ThGeO4 [I41/amd]; r2SCAN; bandgap pressure coefficient α_P: 18.6 meV/GPa; calculated band-gap deformation potential dE_g/d ln V: -3.09 eV; calculated volume deformation potential of the minimum direct band gap: -4.06 eV; incompressibility K: 166 GPa [experimental value: bulk modulus 184 GPa (zircon, 300 K, high-pressure powder x-ray diffraction)]
Ba2LaIrO6 [P42/m, tetragonal]; r2SCAN; bandgap pressure coefficient α_P: -2.3 meV/GPa; calculated band-gap deformation potential dE_g/d ln V: 0.31 eV; calculated volume deformation potential of the minimum direct band gap: 0.68 eV; fractional change in magnetic moment per fractional change in volume: 0.18; incompressibility K: 132 GPa
K3MoO3(PO4) [C2/m]; r2SCAN; bandgap pressure coefficient α_P: 38.1 meV/GPa; calculated band-gap deformation potential dE_g/d ln V: -1.48 eV; calculated volume deformation potential of the minimum direct band gap: -1.75 eV; incompressibility K: 38.8 GPa
Ba2(TeO2)(TeO3) [Pm, monoclinic]; r2SCAN; bandgap pressure coefficient α_P: -39.4 meV/GPa; calculated band-gap deformation potential dE_g/d ln V: 1.72 eV; calculated volume deformation potential of the minimum direct band gap: 0.94 eV; incompressibility K: 43.7 GPa
Mg2IrH7 [R-3m]; r2SCAN; bandgap pressure coefficient α_P: -17.7 meV/GPa; calculated band-gap deformation potential dE_g/d ln V: 0.78 eV; calculated volume deformation potential of the minimum direct band gap: 0.61 eV; incompressibility K: 44.2 GPa
La3MoO7 [Cmcm, orthorhombic]; r²SCAN+U; bandgap pressure coefficient α_P: -6.0 meV/GPa; calculated band-gap deformation potential dE_g/d ln V: 0.89 eV; calculated volume deformation potential of the minimum direct band gap: 0.81 eV; fractional change in magnetic moment per fractional change in volume: 0.24; incompressibility K: 149 GPa
trilithium tantalate (Li3TaO4) [C2/m, monoclinic]; r2SCAN; bandgap pressure coefficient α_P: -24.0 meV/GPa; calculated band-gap deformation potential dE_g/d ln V: 2.24 eV; calculated volume deformation potential of the minimum direct band gap: 2.08 eV; incompressibility K: 93.4 GPa
Ba3Te2F2 [C2/m, monoclinic]; r²SCAN+rVV10; bandgap pressure coefficient α_P: -51.8 meV/GPa; calculated band-gap deformation potential dE_g/d ln V: 1.98 eV; calculated volume deformation potential of the minimum direct band gap: 0.92 eV; incompressibility K: 38.1 GPa
Bi7O4(PO4)4 [P-1, triclinic]; r2SCAN; bandgap pressure coefficient α_P: -13.8 meV/GPa; calculated band-gap deformation potential dE_g/d ln V: 0.98 eV; calculated volume deformation potential of the minimum direct band gap: -0.39 eV; incompressibility K: 71.1 GPa
Sr3LaTa3O12 [R3m, rhombohedral]; r2SCAN; bandgap pressure coefficient α_P: 10.1 meV/GPa; calculated band-gap deformation potential dE_g/d ln V: -1.48 eV; calculated volume deformation potential of the minimum direct band gap: -1.48 eV; incompressibility K: 146 GPa
potassium monosilicide (KSi) [I41/acd, tetragonal]; r2SCAN; bandgap pressure coefficient α_P: 84.4 meV/GPa; calculated band-gap deformation potential dE_g/d ln V: -1.59 eV; calculated volume deformation potential of the minimum direct band gap: -1.76 eV; incompressibility K: 18.8 GPa
strontium tetraborate (SrB4O7) [Pmn21, orthorhombic]; r2SCAN; bandgap pressure coefficient α_P: 39.3 meV/GPa; calculated band-gap deformation potential dE_g/d ln V: -6.29 eV; calculated volume deformation potential of the minimum direct band gap: -5.95 eV; incompressibility K: 160 GPa